Simulation summary

Calculations on Al₃PtPd₃Si in R3, No. 146 with r²SCAN yield an incompressibility of 180 GPa.

Calculations on ordered Sn₀.₇₅Ge₀.₂₅Te in R3m, No. 160 with r²SCAN+rVV10 yield an incompressibility of 37 GPa.

Calculations on YFePt6 in P4/mmm with r²SCAN yield an incompressibility of 211 GPa.

Calculations on FeAsSe in P2₁/c, No. 14 with r²SCAN yield an incompressibility of 136 GPa.

Calculations on alpha′-digallium trisulfide in Cc, No. 9 with r²SCAN yield an incompressibility of 38 GPa. When it is measured, the bulk modulus is 47 GPa (powder, high-pressure X-ray diffraction).

Calculations on magnesium hexafluorogermanate (MgGeF₆) in R-3, No. 148 with r²SCAN yield an incompressibility of 31 GPa.

With optB86b-vdW, we obtain for monoclinic ZrO2 in P21/c an incompressibility of 163 GPa. Experimentally, ZrO2 (P21/c) has a bulk modulus of 159 GPa (powder, 298 K, synchrotron X-ray diffraction under hydrostatic pressure).

Calculations on CoAg7 in Fm-3m with PET-OMat-S (machine-learned potential) (remark: not the ground state) yield an incompressibility of 91 GPa.

Calculations on Sn₂FeZn₂MgO₈ in P222₁, No. 17 with r²SCAN+U yield an incompressibility of 159 GPa.

With PET-OMat-S (machine-learned potential), we obtain for VSrF₆ in Fm-3m, No. 225 (using the SrMoF₆ cell parameters) an incompressibility of 31 GPa.

With r²SCAN, we obtain for InPtMg₂ in P6₃/mmc, No. 194 an incompressibility of 89 GPa.

With r²SCAN, we obtain for Ga₂ZnPt₉ in P4/mmm, No. 123 an incompressibility of 239 GPa.

Calculations on Gd2Fe2CP2 in C2/m with r²SCAN yield an incompressibility of 95 GPa.

With SevenNet-l3i5+D3(BJ) (machine-learned potential), we obtain for CaSr₂O₃ in P-3m1, No. 164 an incompressibility of 91 GPa.

Calculations on La3HfSb5 in P63/mcm with r²SCAN+rVV10 yield an incompressibility of 66 GPa.

Calculations on Al₃Ni₂Nb in P4/mmm, No. 123 with r²SCAN yield an incompressibility of 169 GPa.

With PBEsol, we obtain for Mo₃Ta₂Ti in P4/mmm, No. 123 an incompressibility of 222 GPa.

Calculations on Sr3In2Ga3 in Cmcm with r²SCAN yield an incompressibility of 41 GPa.

Calculations on AgCo₃La₂Si₄ in C222, No. 21 with PBEsol yield an incompressibility of 125 GPa.

With r²SCAN, we obtain for Ni₂V₅Ge in Pmm2, No. 25 an incompressibility of 207 GPa.

With r²SCAN, we obtain for PrNi5 in P6/mmm an incompressibility of 153 GPa.

Calculations on rutile cobaltous fluoride with vdW-DF3-opt2 yield an incompressibility of 112 GPa. In experiments on it, the bulk modulus is 110.41 GPa (rutile, 298 K, adiabatic, Hill average from single-crystal elastic constants, ultrasonic pulse).

With r²SCAN, we obtain for Ni6In2N in Fm-3m an incompressibility of 176 GPa.

With r²SCAN, we obtain for FeHoC₂ in Amm2, No. 38 an incompressibility of 162 GPa.

With r²SCAN, we obtain for TbCo2Ni3 in Cmmm an incompressibility of 154 GPa.

With r²SCAN, we obtain for Ga₄Pd₂RuLa in R-3m, No. 166 an incompressibility of 112 GPa.

Calculations on RhCo₅O₈ in R-3m, No. 166 with r²SCAN+U yield an incompressibility of 208 GPa.

Calculations on C₇H₄N₂O₂Se in P2₁, No. 4 with r²SCAN+rVV10 yield an incompressibility of 14 GPa.

Calculations on yttrium indate (YInO₃) in P6₃cm, No. 185 with r²SCAN yield an incompressibility of 158 GPa.

With r²SCAN, we obtain for Mg₃ScLa₄ in P4/mmm, No. 123 an incompressibility of 35 GPa.

With r²SCAN+rVV10, we obtain for Sb2As in P-3m1 an incompressibility of 71 GPa.

With r²SCAN, we obtain for Ti3NbMn4 in Pmmm an incompressibility of 125 GPa.